Simulation summary

Ag1 In2 K1 S4 (I-4), using the KAgIn2Se4 cell parameters; LDA; computed minimum vertical band gap: 0.702 eV
Al2AsSb (P-4m2), -1% biaxial strain in the (001) plane; revPBE; computed minimum vertical band gap: 0.800 eV
3C-SiC (F-43m), -1% uniaxial strain along [001]; mBJ; computed minimum vertical band gap: 5.519 eV [observed: unstrained SiC (3C, F-43m): smallest direct gap = 6.0 eV (298 K)]
O2 Si1 (Cc), at 3 gigapascals; HSE06@PBE; computed minimum vertical band gap: 7.804 eV [observed: O2 Si1 (P42/mnm) at ambient pressure: optical gap = 8.75 eV (single crystal, 290 K, optical absorption threshold)]